DFT results

According to HSE06, yttrium aluminium monoclinic (Y₄Al₂O₉) has a calculated direct band gap of 6.08 eV.

At the r2SCAN level, Ba₄YNp₃O₁₂ (C2/m) shows a hole effective mass along b of 15 m0, a hole effective mass at 17° from the normal to the ab plane of 15 m0 and a hole effective mass at 17° from the a axis of 28 m0.

At the r2SCAN+U level, Ca₁₆InV₁₅O₄₈ (P-1) shows a K0 of 182 GPa.

At the HSE06 level, Y4SnSe2S (Imma) shows a calculated band gap Eg of 0.00 eV.

In the lab, Cu2ZnSnS4 (I-4) shows a Debye temperature of 302 K (single crystal, calorimetric, heat capacity below 7 K). At the r2SCAN level, Cu2ZnSnS4 (I-42m) shows a high-frequency edge of the phonon DOS of 358 cm^-1, a highest zone-center longitudinal optical phonon frequency of 356 cm^-1, a DOS-weighted average phonon frequency ωav of 198 cm^-1, a Debye temperature ΘD based on the mean phonon frequency ⟨ω⟩ of 380 K, a largest gap in the vibrational density of states (VDOS) of 70 cm^-1 and a ZPE of 36.8 meV per atom.

According to HSE06, a vacant oxygen site (Va_{O}) in Ba₃SrZn₂W₂O₁₂ (R3m) (Wyckoff position 9b at (0.17, 0.83, 0.08)) (remark: further charges may be stable) has a (2+/0) charge transition level above the VBM of 3.62 eV and a (2+/0) charge transition level below the CBM of 0.87 eV.

According to vdW-DF3-opt1, VPd₂Cu (P4/mmm) has a K0 of 196 GPa.

At the optB88-vdW level, the (100) surface of Nb₂MoGa₂ (P4/mbm) (10.1 Å slab) shows an electron work function of 4.48 eV.

According to r2SCAN, Pt5CuP (P4/mmm) has a C11 of 315 GPa, a C12 of 227 GPa, a C13 of 179 GPa, a C33 of 322 GPa, a C44 of 66.4 GPa and a C66 of 125 GPa.

At the r2SCAN+rVV10 level, BiSe₂ (C2/m) shows an effective electron mass at 5° to the a* axis of 0.13 m0, a b-axis electron effective mass of 0.23 m0 and an effective mass of electrons at an angle of 5° to the crystallographic c axis of 0.43 m0.

According to r2SCAN+rVV10, Ba₄Bi₂O (I4mm) has a one-dimensional r.m.s. amplitude of vibration of barium atoms at 298 K of 0.120 Å, a one-dimensional r.m.s. amplitude of vibration of bismuth atoms at 298 K of 0.111 Å and a one-dimensional r.m.s. amplitude of vibration of oxygen atoms at 298 K of 0.121 Å.

According to r2SCAN, Mg₈Ni₂Pt (C2/m) has a worst-axis ρ0λ of 15.9 ×10⁻¹⁶ Ω m².

Measurements on MgB2 (P6/mmm) find a bulk modulus of 151 GPa. According to rVV10, AlB2-type MgB₂ (P6/mmm) has a K0 of 147 GPa.

According to r2SCAN, PdCu3Zn (C2/m) has an interband ε2 at 3 eV of 6.6 and an interband ε2 at 5 eV of 6.2.

Measurements on MgO (Fm-3m) find a shear modulus of 131 GPa and a Young's modulus of 303.4 GPa (ceramic). At the r2SCAN level, MgO (P6₃/mmc) shows a shear modulus G of 131 GPa and a modulus of elasticity of 311 GPa.

At the r2SCAN level, Sc₆MnP₂ (P-62m) shows a 3d-projected local density of states at the Fermi level per eV per scandium atom of 0.55, a 3d-projected local density of states at the Fermi level per eV per manganese atom of 0.30 and a 3p-projected local density of states at the Fermi level per eV per phosphorus atom of 0.044.

At the optB88-vdW level, a neutral Pt interstitial in Pt3Ag3Te8 (R-3m) (28-atom cell) shows a near-Fermi-level density of states (DOS, window half-width ≈ 0.4 eV) of 0.510 states/eV per atom.

According to r2SCAN+U, CeIn₃Br₆ (P2₁/c) has an average net Bader charge per Ce atom of 1.98 e, an average net Bader charge per In atom of 0.76 e and an average net Bader charge per Br atom of -0.71 e.

At the r2SCAN+rVV10 with HSE06 band edges level, a D0a TaNi₃(010) contact on cubic CuI(110) (remark: this method failed a lab check: a barrier's change between two metals on one substrate) shows a Schottky barrier Φn of 1.43 eV and a Schottky barrier Φp of 1.13 eV.

According to r2SCAN+rVV10 with HSE06 band edges, P63/mmc InGaO3(11-20) on Fm-3m PbS(100) has a barrier height for holes going from InGaO₃ to PbS of -2.43 eV.

At the r2SCAN level, beta-NaFeO2-type LiGaS₂ (absolute temperature 600 K) shows a lattice thermal conductivity of 5.2 W m-1 K-1, an isotopically pure lattice thermal conductivity of 5.2 W m-1 K-1, a phonon thermal conductivity for a grain size of 100 nm of 3.4 W m-1 K-1, a lattice heat diffusivity of 2.6 mm²/s, a volumetric specific heat at constant volume of 1.99 MJ/(m³ K) and an anharmonic linewidth/frequency (heat-capacity-weighted, %) of 2.6.

At the r2SCAN+U level, BaDyFe₄O₇ (P2₁) shows a conduction-band effective mass of 20.00 m0.

According to r2SCAN, the (010) surface of MoRu₃ (Pmmn) (outermost layer half a plane of Ru, subsurface MoRu) has an electron work function of 4.37 eV.

At the r2SCAN level, HfCu₂Al₅ (I4/mmm) (remark: metallic, and in good metals electrons carry most of the heat) shows a B/G of 1.61, a speed of sound (longitudinal) of 6.04 km s⁻¹, a sound velocity vT (shear mode) of 3.52 km s⁻¹, an average acoustic velocity of 3.91 km s⁻¹, a TD of 473 K and a lower limit of lattice thermal conductivity of 1.2 W m-1 K-1.